First-principles data

1. CrRh3 in Pm-3m: WC (remark: doubtful: it includes the strain energy of another functional's geometry) energy of formation -0.12 eV/atom
2. non-crystalline Zr16.67Si16.67O66.67, point defect Nb_Zr, site-averaged: hybrid DFT (HSE06) (remark: this method missed its lab check; a learned potential made the glass) vertical level above valence band (charge +1 to 0) 4.95 eV, vertical level below conduction band (charge +1 to 0) 0.62 eV, vertical level above valence band (charge 0 to +1) 2.36 eV, vertical level below conduction band (charge 0 to +1) 3.21 eV, vertical level above valence band (charge -1 to 0) 3.29 eV, vertical level below conduction band (charge -1 to 0) 2.28 eV
3. chalcopyrite AGSe in I-42d, point defect Na_Ag, on 1 of 10 sublattice sites: hybrid DFT (HSE06) calculated widest gap near the Fermi level 1.497 eV, calculated gap between filled and empty levels 1.497 eV; vs experiment: undoped AgGaSe2 (chalcopyrite, I-42d): band gap = 1.8 eV (298 K)
4. MgSiAs2(100) [I-42d]/CsS(011) [Immm]: r²SCAN+rVV10 with HSE06 band edges valence offset (film less substrate) 0.52 eV, conduction offset (film less substrate) -0.43 eV
5. La3ScS in Pm-3m: DFT-PBEsol energy of formation -0.65 eV/atom
6. BaLaCuSi3 in Fmmm: DFT (r2SCAN) field gradient Vzz (Ba) -2.66 ×10²¹ V/m², field gradient's asymmetry (Ba) 0.08, quadrupole coupling size (Ba) 15.2 MHz, highest NQR line (Ba) 7.60 MHz, field gradient Vzz (La) 1.94 ×10²¹ V/m², field gradient's asymmetry (La) 0.70
7. Sr2ThLi2S5 in C2/m: DFT (r2SCAN) energy of formation -2.15 eV/atom
8. BiAsTe3 in C2/m: r²SCAN+D3(BJ) energy of formation -0.09 eV/atom
9. Hf3TaMn3Fe5 in P3m1: DFT (r2SCAN) volume 14.4 Å³/atom
10. C5H11Cl3GaN in P-1: r²SCAN+rVV10 mean electron mass 1.20 m_e
11. In3Ga2Te5 (010) surface in C2/m, slab thickness = 8.5 Å: hybrid DFT (HSE06) density of states within about 0.2 eV of the Fermi level 0.295 states/eV per atom
12. Ba4Be3Si20 in Pm-3n: DFT (r2SCAN) density 3.49 g/cm³, energy above competing phases -12 meV/atom, cohesive energy 4.40 eV/atom, states at Fermi level 0.11 per eV per atom
13. EuGaAl3 in I4mm: DFT (r2SCAN) quadrupole coupling size (Ga) 1.89 MHz, highest NQR line (Ga) 0.943 MHz
14. LiTl2MnCl6 in P-3m1: r²SCAN+U+rVV10 net moment 0.40 μB/atom
15. Sr4CaTe5 in I4/mmm: r²SCAN+rVV10 and r²SCAN hole Frohlich coupling 1.63, hole polaron binding 36 meV, hole polaron mass 0.77 m_e, mean longitudinal polar phonon 22 meV
16. CdRh2O4 in Fd-3m: DFT (r2SCAN) rms displacement along one axis at 0 K (Cd) 0.037 Å, rms displacement along one axis at 0 K (Rh) 0.029 Å, rms displacement along one axis at 0 K (O) 0.050 Å
17. cubic stannic oxide (100) surface in Pa-3, terminated by O over Sn: DFT (r2SCAN) outer atoms move out from slab middle (O) 0.04 Å
18. CaLaMg4Pt2 in Amm2: DFT (r2SCAN) energy of formation -0.71 eV/atom
19. Sc2Co3Zn in P6_3/mmc: r²SCAN + spin-orbit coupling orbital moments (spins along c, Sc) -0.004 μB, orbital moments (spins along c, Co) 0.066 μB, orbital moments (spins along a, Co) 0.065 μB
20. Y2NiGe3 in P6/mmm: DFT (r2SCAN) nearest neighbours (Ni–Ge) 2.26 Å, nearest neighbours (Y–Ge) 3.08 Å
21. Na2Ti3Cl8 in C2/m: r²SCAN+U hole mass (along b) 5.6 m_e, hole mass (at 3° from a) 18 m_e
22. Mg2CdZn2Te5 in I-4m2: r²SCAN+rVV10 and r²SCAN strongest Raman line 70 cm-1, strongest Raman line percent of area 44, strongest Raman line efficiency 72 ×10⁻⁹ per cm per sr, total Raman efficiency 160 ×10⁻⁹ per cm per sr, mean electronic permittivity 6.47
23. TaMoSe2Te2 in P3m1, -1.6% biaxial strain in the (0001) plane: r²SCAN+rVV10 (remark: without LO-TO splitting) top optical phonon 319 cm-1
24. Cs3BAs2 in C2/c, (110) surface, 13.5 Å film: hybrid DFT (HSE06) calculated smallest direct gap 1.763 eV
25. La5Ag4Au in P4/mmm: DFT (r2SCAN) states at the Fermi level per eV per atom of its element (La 5d) 1.04, states at the Fermi level per eV per atom of its element (La 4f) 0.12, states at the Fermi level per eV per atom of its element (Ag 4d) 0.066, states at the Fermi level per eV per atom of its element (Au 5d) 0.082
26. La3NiGe3 in C2/m: DFT (r2SCAN) nearest neighbours (Ni–Ge) 2.47 Å, nearest neighbours (Ge–Ge) 2.66 Å, nearest neighbours (La–Ge) 3.06 Å
27. Co(111) [Fm-3m] on K(111) [Im-3m]: r²SCAN+rVV10 work of separation 1.25 J/m², shortest distance across 3.08 Å, contact potential 2.88 eV
28. KBaPuO4 in I4mm: r²SCAN+U sizes of spin moments (with spin-orbit coupling, Pu) 2.50 μB
29. Pd5Pt4Ga4 in I4/m: DFT (r2SCAN) volume 14.8 Å³/atom
30. A-site-ordered perovskite SmCu3Mn4O12: r²SCAN+U (remark: 4f levels left out) net moment without 4f moments 10.00 μB per formula unit, magnetisation without 4f moments 0.60 T, spin polarisation at Fermi level percent without 4f moments 100
31. fcc calcium: DFT (r2SCAN) (remark: metallic, and in good metals electrons carry most of the heat) electronic thermal conductivity by Wiedemann Franz at 300 K 120 W/(m K), bulk over shear modulus 1.97, longitudinal sound speed 4.39 km/s, transverse sound speed 2.41 km/s, mean sound speed 2.69 km/s, Debye temperature 228 K, minimum lattice thermal conductivity 0.42 W/(m K); vs experiment: longitudinal speed of sound = 4180 m/s (fcc (A1), 348 K), transverse speed of sound = 2.49 km/s, Debye temperature = 230 K (compiled low-temperature limit)
32. Zr2Se (110) surface in Pnnm, terminated by Zr2Se over Zr: DFT (r2SCAN) work function 3.75 eV